DFT results

HfTaC2 in P4/mmm / PET-OMAD-S (machine-learned potential) / G<sub>H</sub>: 168.0 GPa / polycrystalline Young's modulus (Hill): 416.9 GPa / max. Γ phonon freq. (computed cell): 631.6 1/cm / energy relative to the composition-weighted average of TaC and HfC in their Fm-3m forms: -39.50 meV per atom / ν (Hill average): 0.240 / polycrystalline longitudinal elastic wave velocity v<sub>l</sub>: 5.960 km s⁻¹; vs measured: HfTaC2 (alloy, Fm-3m): Young's modulus 549 GPa (95.7% dense)
β-cristobalite SiO<sub>2</sub> in I-42d, (110) plane strained biaxially by -4.5% / GW (G₀W₀@LDA) / theoretical band gap E<sub>g</sub>: 9.44 eV; vs measured: unstrained SiO2 (quartz, P3121): band gap 9.0 eV (approximate)